First-principles data

rVV10 run on Ti₂Br₅I (Amm2) (remark: doubtful: the gap is so narrow that the bands may be crossed or inverted) finished: calculated lowest direct band-gap energy E_dir = 0.093 eV
r²SCAN+rVV10 run on P-3m1 PtSe2(0001) on P41212 SiO2(101) finished: shortest nearest-neighbor distance across the interface = 2.11 angstrom, interface dipole (ID) = -2.30 eV
r²SCAN+rVV10 run on BaTiSe₂S (P4/mmm) finished: plasmonic quality factor −ε1/ε2 at 633 nm = 0.00, percentage of solar radiation absorbed by an opaque slab = 55 %, VLT (10 nm film) = 30 %, bandwidth of hyperbolic dispersion = 0.00 eV, mean ε2 over 800–2500 nm (interband only, no Drude term) = 9.4
HSE06 + SOC run on Mg₃Hg₂Se₅ (I-4m2), holes finished: (S²σ/τ)_max at room temperature = 7.3 ×10¹⁰ W/(m K² s), (S²σ/τ)_max at T = 600 K = 19 ×10¹⁰ W/(m K² s), (S²σ/τ)_max at T = 900 K = 30 ×10¹⁰ W/(m K² s)
r²SCAN and r²SCAN+rVV10 run on BiScSe₃ (R3m) finished: static relative permittivity = 28.7
r2SCAN run on Ti₂Pd₂InBi (I-42d) finished: heat of formation = -0.46 eV/atom
r2SCAN run on Y₂Ni₃PtP₄ (P-4m2) finished: first-neighbor distance r(Ni–P) = 2.24 angstrom, first-neighbor distance r(Pt–P) = 2.40 angstrom, first-neighbor distance r(Y–P) = 2.98 angstrom
r²SCAN with HSE06 band edges run on full-Heusler Ru₂TiSn, Ti vacancy (V_Ti), in the growth that favours it most (remark: further charges may be stable) finished: formation energy with the Fermi level at midgap = -0.12 eV
r2SCAN run on CrPd₅Bi (P4/mmm) finished: average volume per atom = 17.2 Å^3/atom
r2SCAN run on Na₂ZnGe₂S₆ (Cc) finished: Raman shift of the strongest line = 333 cm⁻¹, integrated intensity of the strongest Raman line as a percentage of the total = 27, Raman scattering efficiency of the most intense mode = 560 ×10⁻⁹ per cm per sr, sum of the scattering efficiencies of all Raman lines = 2100 ×10⁻⁹ per cm per sr, average electronic contribution to the dielectric constant = 4.41
LDA run on YRhNiB₂C (I-4m2) finished: calculated band-gap energy = 0.00 eV
r2SCAN run on Sr₂Pt₃GaAl₄ (P-4m2) finished: mean net atomic charge of Sr from Bader analysis = 1.39 e, mean net atomic charge of Pt from Bader analysis = -2.80 e, mean net atomic charge of Ga from Bader analysis = -0.96 e, mean net atomic charge of Al from Bader analysis = 1.65 e
r2SCAN run on Sc6TeO12 (R-3) finished: vibrational free energy F_vib at T = 50 K = 72 meV per atom, vibrational free energy F_vib at T = 100 K = 71 meV per atom, vibrational free energy F_vib at T = 200 K = 65 meV per atom, vibrational free energy F_vib at T = 298 K = 51 meV per atom, vibrational free energy F_vib at T = 600 K = -24 meV per atom, vibrational free energy F_vib at T = 1000 K = -180 meV per atom
HSE06 run on cassiterite (SnO₂), Ga dopant on a Sn site (Ga_Sn) (remark: further charges may be stable) finished: photoluminescence linewidth at room temperature for recombination of a conduction-band electron with the defect in charge state 0 = 0.69 eV
r2SCAN run on Zn₃RuO₄(213) surface (I4/mmm) finished: E_vac − EF = 4.56 eV
r²SCAN+rVV10 with HSE06 band edges run on MgI₂(0001) on an Ag₅SbS₄(110) substrate finished: VBO (film − the substrate) = -0.826 eV, CBO (film − the substrate) = 1.83 eV
HSE06 run on Hg₂Zn₄S₃Se₃ (P3m1), +2% uniaxial strain along [0001] finished: calculated lowest direct band-gap energy E_dir = 1.417 eV, energy relative to the unstrained structure = 2.756 meV per atom, uniaxial stress (tension positive) = 1.896 GPa
r2SCAN run on GaAl₂N₃ (Cm), at 600 K finished: single-grain lattice thermal conductivity κl (a axis, 100 nm grain) = 16 W/mK, lattice thermal conductivity along the b axis within a single 100 nm grain = 31 W/mK, phonon thermal conductivity in the c direction inside one 100 nm grain = 16 W/mK
r²SCAN+U run on MnTiMoO₆ (P4₂nm) (remark: has imaginary modes; without LO-TO splitting) finished: ω_max(Γ) = 805 cm⁻¹
r2SCAN run on DyCoSn(100) surface (Pnma), top layer Dy, then Co finished: mean of the two principal surface stresses (tension positive) = 1.0 N/m
HSE06 run on CdHf₂TeO₈ (Cmmm) finished: calculated band-gap energy = 3.79 eV
r²SCAN + SOC run on ZnIn2Te4 (I-4), holes finished: thermopower at room temperature for a doping level of 1e+18 cm⁻³ = 443 μV/K, thermopower at room temperature for a doping level of 1e+19 cm⁻³ = 261 μV/K, thermopower at room temperature for a doping level of 1e+20 cm⁻³ = 113 μV/K, thermopower at room temperature for a doping level of 1e+21 cm⁻³ = 34 μV/K
r²SCAN+rVV10 run on In₃Se₂ (R-3m) finished: plasma frequency along the a axis = 3.85 eV, b-axis plasma frequency = 3.85 eV, c-axis plasma frequency = 3.60 eV, largest principal value of the plasma frequency tensor = 3.85 eV
HSE06 run on Sr₃Ga₃Ge₂TaO₁₄ (P321), +3% biaxial strain in the (0001) plane, other dimensions held finished: average nearest-neighbour interatomic distance = 1.908 angstrom, minimum first-shell coordination distance d_min of Ge = 1.715 angstrom, longest center-to-vertex distance in the Ge coordination polyhedron = 1.777 angstrom
HSE06 run on C in place of Si at the interface of HfSi2(010) on Si(001), 1.69×10¹⁴ per cm² (remark: another sort of site lies lower; the contact is strongly strained; a lone dopant may differ; an idealized interface; the same calculation in r2SCAN failed its lab check) finished: ΔE_seg (bulk Si → interface) = -0.32 eV, E_seg (relative to bulk HfSi₂) = -1.34 eV, partitioning energy (bulk HfSi₂ minus bulk Si) = 1.01 eV
r2SCAN run on La₃AlGe (Fmmm) finished: zz component of the Al electric-field-gradient tensor in its principal axis system = -0.31 ×10²¹ V/m², Al quadrupolar asymmetry parameter ηQ = 0.05, Al quadrupolar coupling constant CQ (absolute value) = 1.09 MHz, highest pure quadrupole resonance frequency of aluminum = 0.325 MHz, zz component of the Ge electric-field-gradient tensor in its principal axis system = 8.89 ×10²¹ V/m², Ge quadrupolar asymmetry parameter ηQ = 0.17
r2SCAN run on HoNi₁₀Si₂ (P4/nmm) finished: density of electronic states at εF = 0.74 per eV per atom
OFR2 run on V₂AlC MAX phase (remark: without LO-TO splitting) finished: ω_max(Γ) = 699 cm⁻¹
r²SCAN+rVV10 run on Cs₂SmYS₄ (P2/m) (remark: 4f levels left out) finished: energy above the convex hull = 5 meV per atom, ρ = 4.49 g/cm³
r2SCAN run on Sr₃La₄O₉ (R3) finished: Raman shift of the strongest line = 327 cm⁻¹, integrated intensity of the strongest Raman line as a percentage of the total = 14, Raman scattering efficiency of the most intense mode = 44 ×10⁻⁹ per cm per sr, sum of the scattering efficiencies of all Raman lines = 320 ×10⁻⁹ per cm per sr, average electronic contribution to the dielectric constant = 3.79
r2SCAN run on α-Li₂O finished: G = 76.0 GPa, tensile modulus = 177 GPa, Poisson coefficient = 0.16, ρ = 2.08 g/cm³, hydrostatic bulk modulus = 87.1 GPa, universal anisotropic index = 0.23 [observed: Young's modulus = 140 GPa (ceramic), density = 2.013 g/cm³ (CaF2 type), bulk modulus = 82 GPa (300 K, from elastic constants by inelastic neutron scattering)]
r2SCAN run on Ba₂Sr₃In₄ (P-3m1) finished: calculated band-gap energy = 0.00 eV